Values from experiment

formula	cell volume V (experimental)
PbO (P4/nmm, 4 atoms per cell, 30 K, diffraction)	78.58 Å³, or 19.65 Å³ per atom
Co2MnGe (Heusler, Fm-3m, 16 atoms per cell)	190 Å³, or 11.88 Å³ per atom
In2Ir2O7 (Fd-3m, Z = 8, 295 K, powder X-ray diffraction)	996.5 Å³, or 11.32 Å³ per atom
H3C3N2 (P21/c, 32 atoms per cell, 200 K, diffraction)	322 Å³, or 10.06 Å³ per atom
LiMn2O4 (spinel, Fd-3m, 56 atoms per cell, powder, XRD)	559.1 Å³, or 9.98 Å³ per atom
PrTiO3 (orthorhombic perovskite, Pnma, 20 atoms per cell, Pbnm setting)	243.9 Å³, or 12.20 Å³ per atom
ScB2 (P6/mmm, Z = 1, single crystal, 213 K, single-crystal X-ray diffraction)	30.12 Å³, or 10.04 Å³ per atom
TiAl2 (HfGa2 type, I41/amd, 24 atoms per cell)	385.1 Å³, or 16.05 Å³ per atom
Mg3Sb2 (hexagonal, P-3m1, 5 atoms per cell)	131.7 Å³, or 26.34 Å³ per atom
C5H6O2N3I (P212121, 68 atoms per cell, 173 K, diffraction)	834.8 Å³, or 12.28 Å³ per atom
YCo2B2 (body-centred tetragonal, I4/mmm, Z = 2, polycrystal, XRD Rietveld refinement)	118.6 Å³, or 11.86 Å³ per atom
Cs2AgEuCl6 (elpasolite (cubic K2NaAlF6 type), Fm-3m, 40 atoms per cell, powder X-ray diffraction)	1253 Å³, or 31.32 Å³ per atom
TbMnO3 (orthorhombic distorted perovskite, Pnma, 20 atoms per cell, 300 K, Pbnm setting, powder neutron diffraction)	229.7 Å³, or 11.49 Å³ per atom
AlAgO2 (P63/mmc, 8 atoms per cell, structure determination)	88.75 Å³, or 11.09 Å³ per atom
LaB6 (cubic, CsCl type, Pm-3m, Z = 1)	71.63 Å³, or 10.23 Å³ per atom
ZnS (9R, R3m, hexagonal axes, Z = 9)	354.9 Å³, or 19.71 Å³ per atom